* YScO3(100) grown on BaF2(110): r2SCAN+rVV10 with HSE06 band edges band offset VBM(film) − VBM(substrate) 3.02 eV, band offset CBM(film) − CBM(substrate) 0.487 eV
* hexagonal Ag2In3Mg3Ni [P-62m]: DFT-r2SCAN ε′(633 nm) -7.2, Im(ε) at 633 nm 33
* monoclinic Cl4Hg5In4 [C2/m]: r2SCAN+rVV10 free-carrier plasma frequency 1.97 eV, Fermi-surface rms average of vF 5.21 ×10⁵ m/s, interconnect figure of merit ρλ 72.5 ×10⁻¹⁶ Ω m², plasma frequency along the direction where it is lowest 1.05 eV, maximum plasma energy ħω_p 2.84 eV, product of resistivity and electron mean free path along the most favourable axis 37.7 ×10⁻¹⁶ Ω m²
* tetragonal Ni4Sb4TiZr2 [I-42m], electrons as charge carriers: HSE06 with spin–orbit coupling thermoelectric power at room temperature and a carrier density of 1e+18 cm⁻³ -522 uV/K, thermoelectric power at room temperature and a carrier density of 1e+19 cm⁻³ -328 uV/K, thermoelectric power at room temperature and a carrier density of 1e+20 cm⁻³ -155 uV/K, thermoelectric power at room temperature and a carrier density of 1e+21 cm⁻³ -52 uV/K
* tetragonal O7Sr3Zr2 [I4/mmm], free holes: r2SCAN with spin–orbit coupling thermoelectric power at room temperature and a carrier density of 1e+18 cm⁻³ 622 uV/K, thermoelectric power at room temperature and a carrier density of 1e+19 cm⁻³ 424 uV/K, thermoelectric power at room temperature and a carrier density of 1e+20 cm⁻³ 232 uV/K, thermoelectric power at room temperature and a carrier density of 1e+21 cm⁻³ 102 uV/K
* hexagonal S2SnTi [P63/mmc]: DFT-r2SCAN reflectance at a wavelength of 450 nm 43 %, reflectance at a wavelength of 550 nm 50 %, reflectance at a wavelength of 633 nm 46 %, reflectance at a wavelength of 650 nm 45 %
* triclinic SSe4Sn2Te3Ti2 [P1], shear strain of +2.4% between the [010] and [001] directions: DFT-PBEsol min. optical phonon freq. at Γ (imag. as negative) 24.70 cm⁻¹
* ThPtSn [F-43m]: DFT-r2SCAN (remark: signs depend on the cell's orientation) piezoelectric constant d14 13.3 pC/N
* amorphous Hf50La39Si11 oxynitride with 26% N: r2SCAN+rVV10 (remark: a learned potential made the glass; this method failed its lab check; its conductivities tend to be low) harmonic Allen-Feldman heat conductivity at room temperature 0.699 W m⁻¹ K⁻¹, thermal diffusivity α at room temperature 0.316 mm²/s
* Hf4ZnSnC2 [P-6m2]: DFT-r2SCAN imaginary dielectric function ε2 (interband only) at 0.5 eV 49, imaginary dielectric function ε2 (interband only) at 0.75 eV 33, imaginary dielectric function ε2 (interband only) at 1 eV 35, imaginary dielectric function ε2 (interband only) at 1.25 eV 34, imaginary dielectric function ε2 (interband only) at 1.5 eV 21, imaginary dielectric function ε2 (interband only) at 2 eV 21
* orthorhombic IrSi3Tc [Pbcn], temperature: 300: Boltzmann equation in the hybrid HSE06 average lattice thermal conductivity at room temperature from the Boltzmann transport equation (HSE06) 2.59 W m⁻¹ K⁻¹, mean relative phonon linewidth at room temperature (BTE, HSE06) 2.30 %, ratio of coherences' conductivity κC to total lattice thermal conductivity at room temperature (Boltzmann equation, HSE06) 19.00 %
* trigonal AuLa6Pt2 [P-31m]: DFT-PBEsol calculated density 7.830 g/cm^3, average distance from each atom to its closest neighbor 2.912 Å, unit cell dimension a 7.092 Å, cell parameter along the c axis 6.917 Å, mean bond length between the La site and its 3 nearest neighbours 2.942 Å
* Mg2Si2As3P [C2], Nb on Si's site: r2SCAN with HSE06 band edges 300 K emission peak width (FWHM) for capture of a CBM electron by the +1 charge state 0.21 eV
* tetragonal F4LiY [I41/a]: HSE06+D3 (remark: without LO-TO splitting) top zone-centre optical mode 481 cm⁻¹ [experiment: highest zone-centre phonon = 447 cm⁻¹ (Raman)]
* (10-11)-oriented trigonal CaO6Ru2 surface [P-31m], terminated by a half-occupied layer of Ca, with O beneath: DFT-r2SCAN surface energy γ 1.17 J/m^2
* hexagonal Al9BaPt [P63/mmc]: DFT-r2SCAN ε′(633 nm) -8.1, Im(ε) at 633 nm 36
* brownmillerite Al2Ca2O5: DFT-HSE06 calculated bandgap energy 5.30 eV
* BaAu3Zn2 [Cmcm]: DFT-r2SCAN density of states at the Fermi level with spin-orbit coupling 0.34 per eV per atom
* GdAgW2O8 [C2/m]: DFT-r2SCAN site-projected magnetic moment of Gd 6.87 μ_B
* monoclinic Ni2O6Pa [C2/m]: r2SCAN+U site-projected magnetic moment of Ni 0.74 μ_B
* tetragonal AsErOZn [P4/nmm]: DFT-r2SCAN rms vibrational amplitude of erbium along a single axis at T = 298 K 0.078 Å, rms vibrational amplitude of zinc along a single axis at T = 298 K 0.107 Å, rms vibrational amplitude of arsenic along a single axis at T = 298 K 0.095 Å, rms vibrational amplitude of oxygen along a single axis at T = 298 K 0.080 Å
* rhombohedral Ba2IrLa [R3m]: DFT-r2SCAN density of states at the Fermi level with spin-orbit coupling 0.57 per eV per atom
* trigonal O2PTh2 [P-3m1]: DFT-PBEsol calculated density 9.57 g/cm^3, decomposition energy (negative if stable) 33 meV/atom, DOS(EF) 0.24 per eV per atom
* ε-InNi [P6/mmm], neutral missing In atom (VIn), Wyckoff 2d, x = 1/3, y = 2/3, z = 0.5, indium-rich growth: DFT-r2SCAN formation energy before relaxation 2.64 eV, total magnetic moment change ΔM 0.0 μ_B